HSE06 run on ordered Cs0.5Rb0.5FeBr4 (P-1) finished: largest sphere-integrated Fe moment magnitude = 3.93 μ_B, largest sphere-integrated Br moment magnitude = 0.14 μ_B
HSE06 run on Nd2NiO4 (P4_2/ncm) (remark: 4f moments left out) finished: largest sphere-integrated Ni moment magnitude = 1.63 μ_B; vs lab value: ordered moment 1.59 μB (low-temperature tetragonal (LTT) Ruddlesden-Popper, powder, for Ni, 1.5 K, earlier experiment)
HSE06 run on C8H12CuN2O8S2 (P21/c) finished: largest sphere-integrated Cu moment magnitude = 0.75 μ_B
HSE06 run on MnCr(PO4)2 (P2_1/m) finished: largest sphere-integrated Mn moment magnitude = 3.26 μ_B, largest sphere-integrated Cr moment magnitude = 2.43 μ_B